DFT results

Calculations on Be6CH4Cl12 [I-43m, No. 217] (element: Be) with the Bethe-Salpeter equation for an X-ray absorption spectrum (on r2SCAN's bands) yield a Bethe–Salpeter Be 1s photoabsorption cross section at the lowest-energy peak of 28.5 Mb. With PBEsol, we obtain for AsInPt2 [P-6m2, No. 187] a resistivity of a square wire of width 8 nm at 300 K of 23.2 μΩ cm. With r2SCAN, we obtain for C2O4Tl2 [P2_1/c, No. 14] an optical dielectric constant of 4.16. Calculations on AlB2-type B2Zr with r2SCAN yield a bulk resistivity × MFP, c direction of 24.40 10⁻¹⁶ Ω m². With MACE-MPA-0 (machine-learned potential), we obtain for GeBiSbSe4 [I-4m2] (remark: without LO-TO splitting) a maximum zone-center phonon frequency (no LO-TO splitting) of 138 cm-1. With r2SCAN+rVV10, we obtain for Sr2ThC6 [P-1] a formation energy per atom of -0.19 eV/atom. In experiments on unstrained SeZn (F-43m), the density is 5.266 g/cm³. In experiments on unstrained SeZn (zinc blende, F-43m), a = 5.667 Å (300 K). With PBEsol, we obtain for zinc blende SeZn [F-43m, No. 216] (ε_biax = -1% in the (111) plane) a lattice parameter a of 5.605 Å, a ρ of 5.446 g/cm³, a mean NN distance of 2.425 Å, a minimum first-shell distance around Zn of 2.425 Å, a longest Zn–neighbour distance in the first coordination sphere of 2.434 Å and a strain perpendicular to the (111) plane of 0.671 %. With r2SCAN, from the elastic constants, we obtain for Pd3Rb2Te4 [Fddd, No. 70] a longitudinal elastic wave velocity of the polycrystalline aggregate of 2.22 km/s, a S-wave velocity V_S of the polycrystalline aggregate of 1.15 km/s and a Debye temperature θ_D calculated from elastic constants of 119 K. Calculations on HgO3Pb [R3c, No. 161] with r2SCAN yield a visible light transmittance of a film 200 nm thick of 5 %, an optical reflectivity at a wavelength of 633 nm of 21 %, a −ε′/ε″ (633 nm) of 0.00 and a 633 nm reflectivity contrast between light polarizations of 3 points. Calculations on SnS with 10^18.46 sodium dopant atoms per cubic centimetre, synthesized at 310 °C with the anion share set to 1 with r2SCAN yield a log10 of the hole concentration in cm⁻³ of 19.49 and a dopant chemical potential relative to saturation of -0.305 eV. Calculations on TaNbCN [P3m1] with PBEsol yield an electronic density of states near the Fermi level (within about 0.2 eV) of 0.484 states/eV per atom, an average Fermi velocity of 4.187 10⁵ m/s, a Voigt–Reuss–Hill shear modulus of 210.2 GPa, a VRH-averaged elastic modulus E of 517.1 GPa, an elastic modulus C11 of 556.7 GPa and an elastic modulus C12 of 151.0 GPa. Calculations on As2O2Sr2Zn3 [I4/mmm, No. 139] with r2SCAN+rVV10 yield a computed energy band gap of 1.04 eV. With LDA (VWN), we obtain for half-Heusler NiSbSc (under an applied pressure of 10 GPa) an electron effective mass of 0.78 m₀. Calculations on TeZr [P4/nmm, No. 129] with r2SCAN+rVV10 yield a computed energy band gap of 0.00 eV. Calculations on Ag2Se2Sr [P-3m1, No. 164] with r2SCAN+rVV10 yield a computed energy band gap of 0.98 eV. Calculations on C2NbTaV [R3m, No. 160] with PBEsol yield a ρ of 9.887 g/cm³, a mean NN distance of 2.128 Å, a lattice parameter a of 3.070 Å, a unit cell dimension c of 21.54 Å and an average distance from the Nb site to its 3 nearest neighbors of 2.131 Å. Calculations on F6NiPbPd [Pc, No. 7] with r2SCAN+U yield a largest local moment of 1.70 μ_B and a magnetisation μ_0M of 0.00 T. Calculations on Cl6KTeTl [R-3m, No. 166] ((2,2) superlattice) with r2SCAN yield a mean atomic volume of 28.9 Å3/atom. Calculations on Bi4Te3Se3 [R-3m] with a Pourbaix diagram (r2SCAN+rVV10, with tabulated energies of ions and oxides) yield a maximum percentage of non-O, non-H atoms lost to dissolution or gas evolution at pH 7 from −0.7 to 0.7 V of 60 %, a volume of oxygen-bearing solid products relative to the original volume at the maximum Pourbaix decomposition energy (pH 7, −0.7 to 0.7 V) of 0.7 and a worst-case Pourbaix instability (pH = 7, E = −0.7 to 0.7 V) of 0.73 eV/atom. Calculations on Al2Ti [I4/mmm, No. 139] with r2SCAN yield an electronic density of states near the Fermi level (within about 0.2 eV) of 0.473 states/eV per atom, an average Fermi velocity of 4.824 10⁵ m/s, an intraband plasma frequency ω_p (isotropic average) of 4.953 eV, a basal-plane Drude plasma energy ħω_p of 5.240 eV, a free-carrier plasma energy in the c direction of 4.323 eV and a mean ρ_0 × λ over crystal directions of 12.61 10⁻¹⁶ Ω m². With PBEsol with the coupling to phonons, we obtain for Al2LiPt [Fm-3m, No. 225] a Sommerfeld coefficient of 2.97 mJ/(mol K²). With PET-OMAD-S (machine-learned potential), we obtain for half-Heusler TiPtGe [F-43m] (at 3 GPa) an aggregate compressional wave velocity V_P of 4.946 km/s, a polycrystalline transverse sound velocity of 2.421 km/s and a θ_D from elastic constants of 315.1 K. With r2SCAN+rVV10, we obtain for ClFO3Si2 [P3, No. 143] an E_exfol of 6.5 meV/Å². Calculations on BaI6Li2Sr [Amm2, No. 38] with r2SCAN yield a ρ of 4.63 g/cm³, an energy relative to the most stable decomposition products of 13 meV per atom and an energy of cohesion of 3.21 eV/atom. Calculations on RuO2 [P42/mnm] (at 3 GPa) with PBEsol yield a volume strain ε_V of -1.046 %. Calculations on Sc2H3Cl2 [R-3m] with r2SCAN+rVV10 yield a total magnetic moment per atom of 0.00 μB/atom. With SevenNet-l3i5 (machine-learned potential), we obtain for Br4K2Pd [P4/mmm, No. 123] (under uniaxial strain of +3% in the [001] direction) an energy relative to the unstrained structure of 1.636 meV per atom and an applied uniaxial stress (σ > 0 for tension) of 0.478 GPa. Experimentally, Na5CuO2S (P4/mmm) has a volume of 18.84 Å³/atom (diffraction). With PBE, we obtain for Na5CuO2S [P4/mmm] a mean atomic volume of 19.1 Å3/atom. With r2SCAN, we obtain for BBe3C [Cmcm, No. 63] (spin polarization neglected) a computed energy band gap of 0.00 eV. Calculations on FeN3Ti3 [P4/mmm, No. 123] (double counting: following, kelvin: 600) with PBEsol+DMFT at 600 K yield a smaller of the magnetic-ion shares of the valence and conduction band edge states in DMFT, taken as 0 when no gap exists or a wide band sets it of 0.0 %. With Boltzmann equation in PET-MAD (on a structure that the potential relaxed and DFT didn't), we obtain for buetschliite (C2CaK2O6) (temperature: 300) a MFP below which phonons contribute 50% of κ_lat at 300 K (ML potential, BTE) of 2.7 nm. With r2SCAN+rVV10, we obtain for BBeZr [Imma, No. 74] a total magnetic moment per atom of 0.00 μB/atom.